Computed values

| compound | symmetry | case | method | remark | result | expt. |
|---|---|---|---|---|---|---|
| Ni4 Y3 Zn7 | C2/m | - | r²SCAN | - | CIELAB lightness 82; CIELAB red-green coordinate a* 0.00; CIE b* 1; chroma C* 1 | - |
| As2 Ga3 N1 | Pmm2 | neutral V_As defect (site 1 of 3), supercell of 24 atoms | HSE | - | calculated highest occupied to lowest unoccupied eigenvalue gap 0.000 eV | - |
| filled skutterudite ThFe4P12 | - | - | GW (G0W0 from r2SCAN) | - | calculated VBM–CBM gap 0.97 eV | - |
| Fe2 V5 | C2/m | - | r²SCAN | metallic, and in good metals electrons carry most of the heat | B/G ratio 1.86; speed of longitudinal sound waves 5.77 km/s; transverse speed of sound 3.23 km/s; average sound velocity 3.59 km/s; Debye characteristic temperature 458 K; minimum lattice contribution to the thermal conductivity 1.2 W m-1 K-1 | - |
| beta-NaFeO2-type ZnGeN2 | - | - | rev-vdW-DF2 | - | atomic volume 11.5 Å3/atom | volume = 11.40 Å³/atom (diffraction) |
| Ba1 Pd3 | R-3m | - | r²SCAN | - | net magnetization 0.06 μB/atom | - |
| As1 Eu1 Ge1 Ru2 | I4mm | - | r²SCAN | - | occupied Ge 4s band center relative to the Fermi level -9.19 eV; Ge 4p PDOS per atom integrated over occupied states 2.6; occupied Ge 4p band center relative to the Fermi level -3.47 eV; As 4s PDOS per atom integrated over occupied states 1.4; occupied As 4s band center relative to the Fermi level -12.08 eV; As 4p PDOS per atom integrated over occupied states 3.3 | - |
| C1 Ge2 W2 Y2 | C2/m | - | r²SCAN | - | unscreened plasma frequency 3.00 eV; Fermi velocity v_F (rms) 5.05 ×10⁵ m/s; product of resistivity and mean free path 29.4 ×10⁻¹⁶ Ω m²; plasma frequency along the direction where it is lowest 2.77 eV; maximum Drude plasma frequency 3.15 eV; best-axis ρλ 26.6 ×10⁻¹⁶ Ω m² | - |
| Bi1 F5 | I4/m | - | r2SCAN+rVV10 | - | distance to the convex hull 0.0 meV atom⁻¹; cohesive energy per atom 3.14 eV per atom; volumetric mass density 5.99 g/cm3; formation enthalpy with spin-orbit coupling -1.895 eV per atom | density = 5.55 g/cm³ (298 K) |
| SnSe2(0001)/As2S3(010) heterostructure | - | - | r2SCAN+rVV10 with HSE06 band edges | - | valence band offset of SnSe2 with respect to As2S3 -0.0795 eV; conduction band offset of SnSe2 with respect to As2S3 -1.52 eV | - |
| Ag1 La2 Mg6 | C2/m | - | r²SCAN | - | C_abs/V of a small sphere in water (400–700 nm) 22 μm²/μm³; C_abs/V of a small sphere in water (700–1350 nm) 4.9 μm²/μm³ | - |
| Bi1 La2 Te1 | I41/amd | neutral Bi_Te defect, 32-atom supercell, referenced to the pure elements | rMS-RPBEl | doubtful: it includes the strain energy of another functional's geometry | defect formation energy 1.00 eV | - |
| Al1 As4 Ga4 N1 | P1 | - | HSE | - | direction-averaged hole mass m_h (harmonic mean) 0.218 m₀ | - |
| Cu1 O2 Zr4 | Cmcm | - | r²SCAN | - | unscreened plasma frequency 3.31 eV; Fermi velocity v_F (rms) 3.85 ×10⁵ m/s; product of resistivity and mean free path 18.2 ×10⁻¹⁶ Ω m²; plasma frequency along the direction where it is lowest 2.67 eV; maximum Drude plasma frequency 3.95 eV; best-axis ρλ 13.3 ×10⁻¹⁶ Ω m² | - |
| Au1 Cu1 Li1 P1 Se4 | I-4 | - | HSEsol | - | direction-averaged hole mass m_h (harmonic mean) 0.815 m₀ | - |
| Ni2 P3 V4 | Amm2 | - | r²SCAN | - | average Bader volume of V 9.7 Å^3; average Bader volume of Ni 10.9 Å^3; average Bader volume of P 15.6 Å^3 | - |